{"compound": "TlGeSbBr₆", "space_group": "No. 149", "method": "HSE12s", "calculated minimum direct band gap [eV]": 2.731, "directionally averaged hole effective mass (harmonic mean) [mₑ]": 0.567}
{"compound": "Sn₂H₂Cl₄", "space_group": "No. 14", "method": "rev-vdW-DF2", "calculated minimum direct band gap [eV]": 3.201}
{"compound": "Li₄ZnP₂ (lithium zinc phosphide)", "space_group": "No. 166", "method": "DFT (r2SCAN)", "calculated minimum direct band gap [eV]": 2.151}
{"compound": "Zn₃Hg₂Se₄Te", "space_group": "No. 44", "method": "hybrid DFT (HSE06)", "calculated minimum direct band gap [eV]": 0.659}
{"compound": "Ga₅InP₃As₃", "space_group": "No. 25", "method": "hybrid DFT (HSE06)", "calculated minimum direct band gap [eV]": 1.723}
{"compound": "C₈H₆O₂", "space_group": "No. 14", "method": "evGW@r2SCAN", "calculated minimum direct band gap [eV]": 5.754}
{"compound": "coesite (silicon dioxide)", "system": "+2.4% biaxial strain in (100), no Poisson relaxation", "method": "DD-r2SCANH", "calculated minimum direct band gap [eV]": 10.04, "measured": "unstrained SiO2 (P42/mnm): optical gap 8.75 eV (single crystal, 290 K, optical absorption threshold)"}
{"compound": "Bi2TeO6", "space_group": "Aea2", "system": "+1.5% biaxial strain in the (001) plane, other dimensions held", "method": "hybrid DFT (HSE06)", "calculated minimum direct band gap [eV]": 2.639}
{"compound": "Ba₂OTe", "space_group": "No. 129", "method": "WC", "calculated minimum direct band gap [eV]": 1.494, "measured": "optical gap 3.0 eV (approximate value)"}
{"compound": "Sc2O2S", "space_group": "P-3m1", "system": "+1.5% biaxial strain in the (0001) plane", "method": "sX-LDA", "calculated minimum direct band gap [eV]": 3.565}
{"compound": "MgCdZn₂S₄ (magnesium cadmium zinc sulfide)", "space_group": "No. 111", "system": "+2% biaxial strain in (001), no Poisson relaxation", "method": "DD-r2SCANH", "calculated minimum direct band gap [eV]": 3.623}
{"compound": "ordered Ga₀.₅In₀.₅As(110) slab", "space_group": "No. 26", "system": "10.7 Å thick", "method": "hybrid DFT (HSE06)", "calculated minimum direct band gap [eV]": 1.404, "measured": "bulk Ga0.5In0.5As (alloy, F-43m): band gap 0.81 eV"}
{"compound": "Ra₂TlTaO₆ (radium thallium tantalum oxide)", "space_group": "No. 225", "method": "DFT (r2SCAN)", "calculated minimum direct band gap [eV]": 2.703}
{"compound": "NaIrTe2", "space_group": "P-3m1", "method": "SG4", "calculated minimum direct band gap [eV]": 0.676}
{"compound": "aluminum oxide(10-10) slab", "space_group": "No. 194", "system": "7.8 Å thick", "method": "sX-LDA", "calculated minimum direct band gap [eV]": 4.205, "measured": "bulk Al2O3 (α, R-3c): band gap 8.8 eV (300 K)"}
{"compound": "ordered MgS₀.₄Te₀.₆", "space_group": "No. 119", "method": "hybrid DFT (HSE06)", "calculated minimum direct band gap [eV]": 3.131}
{"compound": "alpha-carbon monoxide", "method": "HSE06+D3", "calculated minimum direct band gap [eV]": 8.044}
{"compound": "half-Heusler RhHfAs", "method": "DFT-LDA", "calculated minimum direct band gap [eV]": 0.501}
{"compound": "chalcopyrite magnesium silicon nitride", "space_group": "No. 122", "method": "DD-RSH-CAM", "calculated minimum direct band gap [eV]": 5.924, "measured": "MgSiN2 (Pna21): smallest direct gap 6.35 eV (film, optical transmittance)"}
{"compound": "Ba₂SeH₂", "space_group": "No. 139", "system": "+1% isotropic strain within the (100) plane", "method": "HISS", "calculated minimum direct band gap [eV]": 3.207, "strain energy per atom [meV atom⁻¹]": 1.322, "average in-plane stress (tensile positive) [GPa]": 0.869}
{"compound": "TiGeO₄", "space_group": "No. 82", "method": "GW (G₀W₀@HSE06)", "calculated minimum direct band gap [eV]": 7.759, "median optical excitation energy [eV]": 12.25}
{"compound": "BaCu₂HfS₄ (barium copper hafnium sulfide)", "space_group": "No. 23", "system": "uniaxial [100] strain of +2.4%", "method": "hybrid DFT (HSE06)", "calculated minimum direct band gap [eV]": 2.468}
{"compound": "TaNO", "space_group": "I41md", "system": "-1.5% biaxial strain in the (001) plane", "method": "LC-ωPBE", "calculated minimum direct band gap [eV]": 8.327, "strain energy per atom [meV atom⁻¹]": 7.383, "average in-plane stress (tensile positive) [GPa]": -5.728, "measured": "unstrained TaNO (C2/m): smallest direct gap 2.59 eV (powder, optical)"}
{"compound": "ordered Ge₀.₁Si₀.₉", "space_group": "No. 82", "method": "B1WC", "calculated minimum direct band gap [eV]": 1.956}